First-principles data

formula; space group; system; measured; theory; remark; result
NaSr₂BiO; P4/mmm; -; -; r2SCAN+rVV10; -; "electron density of states mass 0.20 m_e; effective density of conduction states at 300 K 2.2e+18 per cm³; distance to the next conduction band 1.00 eV; hole mass 0.16 m_e; hole density of states mass 0.28 m_e; effective density of valence states at 300 K 3.8e+18 per cm³"
Li3SbSe2Te2; Cmm2; -; -; HSE06; -; lowest optical phonon at the zone centre (negative if imaginary) 45.12 cm⁻¹
SiC; Imm2; -; SiC (3C, F-43m): smallest direct gap = 6.0 eV (298 K); PBEsol+D3(BJ); -; calculated smallest direct gap 1.635 eV
BN (0001) (P6₃/mmc)/TiS₃ (001) (P2₁/m) junction; -; -; -; r2SCAN+rVV10; -; "work of separation 0.34 J/m²; shortest distance across 3.37 Å; interface dipole -0.11 eV"
AgMn₃O₈; C2/m; -; -; r2SCAN+U; -; "electrons per atom (filled shells, Ag 4d) 9.4; band centre from the Fermi level (filled shells, Ag 4d) -3.13 eV; electrons per atom (filled shells, Mn 3d) 4.8; band centre from the Fermi level (filled shells, Mn 3d) -4.96 eV; electrons per atom (filled shells, O 2p) 4.8; band centre from the Fermi level (filled shells, O 2p) -3.95 eV"
EuRuO₄; Pbcn; -; -; r2SCAN; -; net moment 0.00 μB per atom
A15 Nb3Si; Pm-3n; +0.5% uniaxial strain along [110]; unstrained Nb3Si (Pm-3m): volume = 18.79 Å³/atom (diffraction); MS-PBEl; -; volume 16.5 Å³ per atom
Ca₆Ag₅; Immm; -; -; r2SCAN; -; resistivity times mean free path along worst axis 18.2 ×10⁻¹⁶ Ω m²
FeNi3; R-3m; -; FeNi3 (phase not stated): saturation magnetisation = 1.22 T; r2SCAN+SOC; -; spin magnetisation 1.35 T
Ge₂SeTe; I4̄2d; -; -; PBEsol; -; lowest optical phonon at the zone centre (negative if imaginary) -77.19 cm⁻¹
1T-SnSe₂; P3̄m1; p-type conduction; -; PBEsol on HSE06 bands+SOC; Along at least one direction, the mobility isn't converged; "drift mobility at 300 K 23 cm²/(V s); weighted mobility at 300 K 110 cm²/(V s); diffusion coefficient at 300 K 0.59 cm²/s; momentum relaxation time at 300 K 11 fs; conductivity mass at 300 K 0.85 m_e; density of states mass of all valleys at 300 K 2.9 m_e"
SrGe₂P₂; P4₂mc; Si substitutional on P (Si(P)); -; r2SCAN with HSE06 band edges; -; "unpaired electrons (charge 0) 1; unpaired electrons (charge -1) 0.00"
HoFe₂Si₂; I4/mmm; -; -; r2SCAN; -; mean spins with what they induce (Fe) 2.49 μB
BaZnO2; Cmcm; +2% biaxial strain in the (010) plane; -; PET-OMAD-S (machine-learned potential); -; "mean lattice thermal conductivity at 300 K 3.154 W/(m K); mean lattice thermal conductivity at 300 K with a single isotope of each element 3.168 W/(m K)"
β-Si₃N₄; P6₃/m; complex of a C substitutional on Si and H at an interstitial site (C(Si)–Hᵢ); -; HSE06; -; "transition level above valence band (+1/-1) 2.88 eV; transition level below conduction band (+1/-1) 2.89 eV; transition level above valence band (-1/-3) 4.54 eV; transition level below conduction band (-1/-3) 1.24 eV"
Li2SrHfF8; I-4; -; -; r2SCAN+SOC; -; "valence spin splitting 1 meV; conduction spin splitting 16 meV"
MgPdGa₂; Cmcm; -; -; r2SCAN; -; "unscreened plasma energy of free electrons 6.26 eV; least unscreened plasma energy over polarisations 5.13 eV; lowest plasmon 14.72 eV; plasmonic quality −ε1/ε2 at 633 nm 0.72; sunlight absorbed by an opaque piece 30 %; daylight through a 10 nm film 28 %"
Nd3Si2S8I; C2/c; -; density = 4.405 g/cm³ (single crystal, calculated from the X-ray cell); r2SCAN; 4f levels left out; "energy above hull 0.0 meV/atom; density 4.29 g/cm³; formation energy with spin-orbit coupling -1.680 eV/atom"
glassy Ni₀.₇₈Hf₀.₂₂; -; -; -; r2SCAN; a learned potential made the glass; "density 11.168 g/cm³; formation energy -0.281 eV/atom"
LaRh₃P(110) slab; I4mm; -; -; r2SCAN; -; surface energy 1.49 J/m²
CsCu₂NbTe₄; Pna2₁; -; -; r2SCAN+rVV10; -; "field gradient Vzz (Cs) 2.16 ×10²¹ V/m²; field gradient's asymmetry (Cs) 0.31; quadrupole coupling size (Cs) 0.179 MHz; highest NQR line (Cs) 0.038 MHz; field gradient Vzz (Nb) -1.76 ×10²¹ V/m²; field gradient's asymmetry (Nb) 0.12"
Ni₄IrPd; P4/mmm; -; -; r2SCAN; -; "plasma frequency 5.75 eV; rms Fermi velocity 3.27 ×10⁵ m/s; resistivity times mean free path 6.23 ×10⁻¹⁶ Ω m²; lowest plasma frequency 4.70 eV; highest plasma frequency 6.21 eV; resistivity times mean free path along best axis 5.32 ×10⁻¹⁶ Ω m²"
Mg₄Rh₇P₆; Im3̄m; -; -; r2SCAN; -; "superconducting gap 0.026 meV; London penetration depth 96 nm; coherence length 1900 nm; Sommerfeld coefficient with phonon enhancement 16 mJ/(K² mol of formula units); states of both spins at Fermi level 0.30 per eV per atom; plasma energy 2.4 eV"
Hf3ZrN2; Amm2; on the lattice of ZrTi3N2; -; mBEEF; -; calculated band gap 0.00 eV